DFT results

When TiMg₂Y₃S₈ (R-3m) (absolute temperature 600 K) is calculated with r²SCAN, the intragranular κ_lat along the a axis (grain size 100 nm) is 2.3 W/m·K, the b-axis lattice thermal conductivity of a single 100 nm grain is 2.3 W/m·K and the intragrain lattice thermal conductivity along c for a grain size of 100 nm is 2.1 W/m·K.
We ran r²SCAN on a (01-12) slab of geikielite (magnesium titanate) (R-3) (terminated by O over O and MgTi, from the bulk band edges) and found that its surface electron affinity (EA) is 2.84 eV.
We ran r²SCAN on TmPtAs (P63/mmc) and found that its shear elastic modulus is 47.2 GPa, its modulus of elasticity is 126 GPa, its Poisson's ratio ν is 0.34, its theoretical density is 12.5 g/cm³, its inverse volume compressibility is 120 GPa and its universal anisotropy is 0.50.
When amorphous Si₀.₅₅B₀.₃₆Zr₀.₀₉O₁.₈₂ is calculated with r2SCAN+rVV10 (remark: a learned potential made the glass), the mean Born effective charge (BEC) on boron atoms is 2.25 e, the mean Born effective charge (BEC) on oxygen atoms is -1.65 e, the mean Born effective charge (BEC) on silicon atoms is 3.30 e and the mean Born effective charge (BEC) on zirconium atoms is 4.25 e.
We ran r²SCAN on Al₃Ni₄Ti (P4/mmm) and found that its reflectance at a wavelength of 450 nm is 52 %, its reflectance at a wavelength of 550 nm is 48 %, its reflectance at a wavelength of 633 nm is 46 % and its reflectance at a wavelength of 650 nm is 45 %.
When TaBi₃O₇ (P-1) is calculated with r²SCAN, the calculated direct band gap with SOC is 2.73 eV.
When amorphous Ge₀.₃₂Sb₀.₃₄Te₀.₃₄ is calculated with r2SCAN+rVV10 (remark: a learned potential made the glass; this method failed its lab check; its conductivities tend to be low), the κAF at 100 K is 0.148 W/m·K, the κAF at 150 K is 0.154 W/m·K, the κAF at 200 K is 0.156 W/m·K, the κAF at 250 K is 0.157 W/m·K, the κAF at 400 K is 0.159 W/m·K and the κAF at 500 K is 0.159 W/m·K.
When H at an interstitial site (Hᵢ) in 2H-molybdenum diselenide is calculated with r2SCAN+rVV10 with HSE06 band edges (remark: The perfect crystal gains by a distortion that a defect or a carrier set off in another calculation, so it is probably unstable at 0 K, and these numbers are for the undistorted form), the photoluminescence linewidth at room temperature for recombination of a valence-band hole with the defect in charge state 0 is 0.21 eV.
We ran r²SCAN on Rh₄MgBa₂Sb₃ (P-4m2) and found that its unsigned quadrupole coupling constant (QCC) of Mg is 4.15 MHz and its highest ν_NQR(Mg) is 1.25 MHz.
We ran r²SCAN on KNaPdF6 (P312) and found that its unsigned quadrupole coupling constant (QCC) of Na is 2.04 MHz, its highest ν_NQR(Na) is 1.02 MHz, its Vzz(F) is 21.5 ×10²¹ V/m² and its (Vxx − Vyy)/Vzz at the F site is 0.07.
We ran HSE on TiGeO₄ (I-4m2) (biaxial ε∥ = -1%, (001) plane) and found that its calculated smallest direct gap is 4.302 eV.
When Sn₄VNb (I4/mcm) is calculated with r²SCAN, the density of states at the Fermi level with spin-orbit coupling is 0.41 per eV per atom.
We ran r2SCAN shifted to the HSE06 gap on half-Heusler PtDySb and found that its α_direct at λ = 589 nm is 24 per μm and its maximum theoretical PV efficiency for a 0.5-micrometer-thick absorber (direct absorption only) is 24.1 %.
When reppiaite (Mn₅V₂O₁₂H₄) is calculated with r2SCAN+U, the Vzz(V) is -1.08 ×10²¹ V/m², the (Vxx − Vyy)/Vzz at the V site is 0.31, the unsigned quadrupole coupling constant (QCC) of V is 1.36 MHz, the highest ν_NQR(V) is 0.289 MHz, the Vzz(H) is 4.14 ×10²¹ V/m² and the (Vxx − Vyy)/Vzz at the H site is 0.01.
When Sc3CoPt2 (P4/mmm) (+0.75% biaxial strain in the (001) plane) is calculated with LDA, the density of electronic states g(E) within roughly 0.2 eV on either side of the Fermi level is 0.681 states/eV per atom.
We ran r2SCAN with HSE06 band edges on Al incorporated on the Sn sublattice (Al_Sn) in SnIn₂ZnP₄ (I-42m) and found that its E(0/1−) - E_VBM is 0.03 eV and its E_CBM - E(0/1−) is 1.42 eV.
When Ge(111) with a CdCl₂(0001) overlayer is calculated with r2SCAN+rVV10, the work of separation W_sep is 0.324 J m-2, the shortest distance across the interface is 3.64 Å and the dipole-induced potential shift at the interface is -0.125 eV.
We ran r2SCAN+rVV10 on Ca5Bi3F (I4/mcm) and found that its ΔEf is -1.62 eV atom⁻¹.
When Al₂GaN₃ (P6₃mc) is calculated with GGA-PBEsol, the softest optical mode frequency at q = 0 (negative if unstable) is 88.26 1/cm, the direction-averaged lattice contribution to the thermal conductivity at room temperature is 147.3 W/m·K, the lattice contribution to the thermal conductivity normal to the c axis at room temperature is 177.3 W/m·K, the κL along the c axis at room temperature is 87.19 W/m·K and the κl,avg (300 K, no isotope scattering) is 154.1 W/m·K.
When NpTl₂KBr₈ (C2/m) is calculated with r2SCAN+rVV10, the magnetic polarization J is 0.10 T.
Measurements on CuCo2S4 (Fd-3m) find a band gap of 0 eV (a metal, no gap). When thiospinel copper cobalt sulfide (double counting: fixed, kelvin: 600) is calculated with PBEsol+DMFT at 600 K with a fixed double counting, paramagnetic, the DMFT gap in the paramagnetic phase is 0.0 eV, the DMFT mass enhancement is 1.10, the DMFT electronic specific heat coefficient per formula unit is 11.8 mJ/(mol K²), the DMFT long-time local moment along one axis in the paramagnetic state, maximum over sites is 0.10 Bohr magnetons and the maximum root-mean-square z component of the instantaneous local moment in DMFT is 1.31 Bohr magnetons.
When cubic LaAlO₃(110) with a Ti(10-11) overlayer is calculated with r2SCAN+rVV10, the shortest distance across the interface is 2.01 Å and the dipole-induced potential shift at the interface is 0.64 eV.
When NiAlMo₈Ta₂ (P-1) is calculated with EAM (force field) (remark: without LO-TO splitting), the maximum zone-center phonon frequency (no LO-TO splitting) is 303 1/cm.
Experiment gives FePt (P4/mmm) an ordered moment of 2.8 μB (for Fe, by neutron diffraction, on a bulk sample). We ran HSE12s on L10 FePt (P4/mmm) (+3% uniaxial strain along [100], other dimensions held) and found that its density of electronic states g(E) within roughly 0.2 eV on either side of the Fermi level is 0.325 states/eV per atom, its spin polarization P close to the Fermi level is -43.23 %, its highest spin magnetic moment among all atomic sites is 3.653 Bohr magnetons, its strain energy Es is 10.08 meV per atom and its stress along the uniaxial loading direction (positive for tension) is 6.841 GPa.